First-principles data

A bismuth-for-tellurium substitution (BiTe) in LiCu₃TiTe₄ [P-43m] (1/16 substitution) was studied in r2SCAN+rVV10, where its calculated largest spacing between adjacent energy levels near the Fermi level equals 0.945 eV and its calculated energy of the lowest unoccupied state relative to the highest occupied state equals 0.000 eV. Measurements on undoped LiCu3TiTe4 (P-43m) find a band gap of 1.34 eV (powder, diffuse reflectance).
Within DFT (r2SCAN), GeSiCSn [I2₁2₁2₁] is found to have a calculated largest spacing between adjacent energy levels near the Fermi level of 0.622 eV and a calculated energy of the lowest unoccupied state relative to the highest occupied state of 0.622 eV.